Simulation summary

| compound | symmetry | observed | method | volume [Å³/atom] |
|---|---|---|---|---|
| Ba2SmInSe5 | Cmc21, No. 36 | volume 29.67 Å³/atom (153 K, diffraction) | vdW-DF2 | 33.5 |